r2SCAN+rVV10 run on LiBa2UTe5 (lithium barium uranium telluride) (Cmc21, orthorhombic) (remark: One compound that might be among its lowest competing phases, BaUTe4 (from the Materials Project, space group C2/m, with 12 atoms in its primitive cell), went uncalculated, so the energy above the hull may be too low) finished: hull distance = 66 meV atom⁻¹
r2SCAN+U run on Fe3OF7 (Cc) finished: hull distance = 149 meV atom⁻¹, density ρ = 3.51 g/cm³
DFT (r2SCAN) run on Ba2PdH2S10O34 (P-1, triclinic) finished: hull distance = 0.0 meV atom⁻¹, E_coh = 4.32 eV/atom, density ρ = 3.05 g/cm³
DFT (r2SCAN) run on Ba2AmSnO6 (barium americium tin oxide) (Fm-3m, cubic) finished: hull distance = 0.0 meV atom⁻¹, E_coh = 5.44 eV/atom, density ρ = 7.84 g/cm³, spin-orbit-corrected formation energy per atom = -2.813 eV/atom
DFT (r2SCAN) run on Ta2RuPdSn2 (I-42d) finished: hull distance = 50 meV atom⁻¹, E_coh = 5.77 eV/atom, density ρ = 11.31 g/cm³, spin-orbit-corrected formation energy per atom = -0.301 eV/atom
DFT (r2SCAN) run on Sr2SmCu2NbO8 (I4/mcm, tetragonal) (remark: 4f levels left out) finished: hull distance = 0.0 meV atom⁻¹, density ρ = 6.42 g/cm³, non-4f contribution to the total magnetic moment = 0.00 μB per formula unit
r2SCAN+rVV10 run on Cs8HI4Br3 (R-3m) finished: hull distance = 55 meV atom⁻¹, E_coh = 2.83 eV/atom, density ρ = 3.76 g/cm³, spin-orbit-corrected formation energy per atom = -1.649 eV/atom
r2SCAN+rVV10 run on PbAuF5 (C2/c) finished: hull distance = 41 meV atom⁻¹, E_coh = 3.41 eV/atom, density ρ = 7.13 g/cm³, spin-orbit-corrected formation energy per atom = -1.755 eV/atom
r2SCAN+rVV10 run on Rb3NaCu2P2 (rubidium sodium copper phosphide) (Pm, monoclinic) finished: hull distance = 33 meV atom⁻¹, E_coh = 2.75 eV/atom, density ρ = 3.64 g/cm³
DFT (r2SCAN) run on Bi4NbO8Br (Pbcn, orthorhombic) finished: hull distance = 0.0 meV atom⁻¹, E_coh = 4.57 eV/atom, density ρ = 8.34 g/cm³, spin-orbit-corrected formation energy per atom = -1.613 eV/atom
r2SCAN+rVV10 run on Ba2HfSe4 (barium hafnium selenide) (P21/m, monoclinic) finished: hull distance = 86 meV atom⁻¹, E_coh = 5.13 eV/atom, density ρ = 5.54 g/cm³, spin-orbit-corrected formation energy per atom = -1.996 eV/atom
r2SCAN+rVV10 run on RbKZn2As2 (rubidium potassium zinc arsenide) (P-3m1, trigonal) finished: hull distance = 0.0 meV atom⁻¹, E_coh = 2.45 eV/atom, density ρ = 4.20 g/cm³
r2SCAN+rVV10 run on NbSe2I2 (C2/m, monoclinic) finished: hull distance = 0.0 meV atom⁻¹, E_coh = 3.69 eV/atom, density ρ = 5.54 g/cm³, spin-orbit-corrected formation energy per atom = -0.668 eV/atom
r2SCAN+rVV10 run on Bi2TeSe2 (R3m, rhombohedral) finished: hull distance = 1 meV atom⁻¹, E_coh = 2.99 eV/atom, density ρ = 7.55 g/cm³, spin-orbit-corrected formation energy per atom = -0.297 eV/atom; vs lab value: Bi2TeSe2 (skippenite, R-3m): density 7.94 g/cm³ (calculated from X-ray cell); Bi2TeSe2 (R-3m): formation enthalpy -128 kJ/mol
DFT (r2SCAN) run on Ba3InB9O18 (P63/m, hexagonal) finished: hull distance = 4 meV atom⁻¹, E_coh = 6.48 eV/atom, density ρ = 4.12 g/cm³
r2SCAN+rVV10 run on K2Cu2TiTe4 (C222) finished: hull distance = 0.0 meV atom⁻¹, E_coh = 3.60 eV/atom, density ρ = 4.91 g/cm³, spin-orbit-corrected formation energy per atom = -0.811 eV/atom